Computed values

* Mo$_{2}$Sn$_{9}$S$_{4}$ (P$\bar{3}$m1, #164): r²SCAN+rVV10 crystallographic density D$_{x}$ 6.56 g/cm^3, atomization energy per atom 3.95 eV/atom, DOS(E$_{F}$) 0.338 per eV per atom
* La$_{4}$P$_{3}$Se (Pm$\bar{3}$m, #221): PBEsol bulk modulus B 80 GPa
* MoP$_{2}$ (molybdenum diphosphide) (Cmc2$_{1}$, #36): r²SCAN formation energy from the elements -0.56 eV/atom
* L12 scandium trialuminide: PBEsol bulk modulus B 92 GPa [experiment: bulk modulus 99 GPa (L1_2, 298 K)]
* ScRh4Be6 (P-6m2): a learned potential, harmonic, on a structure that the potential relaxed and DFT didn't lowest zone-center optical phonon frequency (MLIP, imaginary shown as negative) -95 cm⁻¹, highest zone-centre mode wavenumber from an ML force field neglecting LO/TO splitting 554 cm⁻¹, MLIP-predicted frequency of the softest cell-doubling mode (negative for an unstable mode) -131 cm⁻¹, wavenumber of the largest imaginary mode from a machine-learned force field (written as negative, 0 if absent) -131 cm⁻¹, phonon ω$_{max}$ (MLIP) 554 cm⁻¹
* Cs$_{13}$Fe$_{2}$O$_{5}$ (P321, #150): PBEsol formation energy from the elements -0.76 eV/atom
* LiTiO$_{2}$ (I4$_{1}$/amd, #141): PBEsol net magnetic moment μ 0.00 Bohr magnetons per atom
* 1T-titanium ditelluride, 2D form, 5-layer-thick film: rev-vdW-DF2 cleavage energy 0.45 J/m^2
* Li5CaYbBi3 (I4mm): r²SCAN volume per atom 23.2 Å³ per atom
* T′-neodymium cuprate (I4/mmm, #139): r²SCAN+rVV10 crystallographic density D$_{x}$ 7.30 g/cm^3, energy above the convex hull of competing phases -19 meV atom⁻¹ [experiment: density 7.3 g/cm³ (tetragonal)]
* LaCuSbAs (P4/nmm): PBEsol crystallographic density D$_{x}$ 7.52 g/cm^3, DOS(E$_{F}$) 0.19 per eV per atom
* rock-salt gallium(III) nitride: WC volume per atom 9.6 Å³ per atom [experiment: GaN (P63mc): volume 11.52 Å³/atom (diffraction)]
* Eu$_{2}$BeSi$_{3}$ (P6/mmm, #191): r²SCAN net magnetic moment μ 2.37 Bohr magnetons per atom
* Ni$_{2}$Si (dinickel silicide) (I4/mmm, #139), (110) face, nonmagnetic calculation: PBE surface energy 1.32 J/m^2
* V$_{5}$Mn$_{2}$Sn (I4/mmm, #139): r²SCAN crystallographic density D$_{x}$ 6.68 g/cm^3, energy above the convex hull of competing phases 132 meV atom⁻¹, atomization energy per atom 4.19 eV/atom, DOS(E$_{F}$) 0.69 per eV per atom
* L12 TiRh$_{3}$: PBE DOS within ~0.2 eV of E$_{F}$ 0.918 states/eV per atom, average electron speed at the Fermi level 4.031 10⁵ m/s
* NiCr2Se4 (C2/m): r²SCAN crystallographic density D$_{x}$ 6.04 g/cm^3, energy above the convex hull of competing phases 0 meV atom⁻¹, atomization energy per atom 3.80 eV/atom
* defect chalcopyrite cadmium gallium selenide: PBEsol conduction-band effective mass 0.13 mₑ [experiment: electron mass 0.14 m_e (single crystal, 13 K, analysis of measured exciton spectra)]
* HfTa$_{2}$C$_{3}$ (I4/mmm, #139): PBEsol bulk modulus B 312 GPa
* Y$_{3}$Ni (Pnma, #62): PBE modulus of rigidity (G) 19 GPa, Young's modulus (Y) 51 GPa
* Cs2SbBrCl6 (Fm-3m): r²SCAN+rVV10 crystallographic density D$_{x}$ 3.35 g/cm^3, energy above the convex hull of competing phases 84 meV atom⁻¹, atomization energy per atom 2.83 eV/atom
* half-Heusler LiCdN: PET-OMAD-S (machine-learned potential) volume per atom 12.5 Å³ per atom
* tantalum-doped WSe$_{2}$ containing 30 mol% WS$_{2}$, with a dopant concentration of 10^19.7 cm⁻³, grown at 950 °C and anion share 0.7: r²SCAN (remark: in holes, at the solubility limit) log10 of the doping limit in cm⁻³ 20.87
* α-dysprosium(III) sulfide: HSE06 (remark: 4f levels left out) theoretical energy band gap 1.34 eV [experiment: band gap 1.77 eV (orthorhombic)]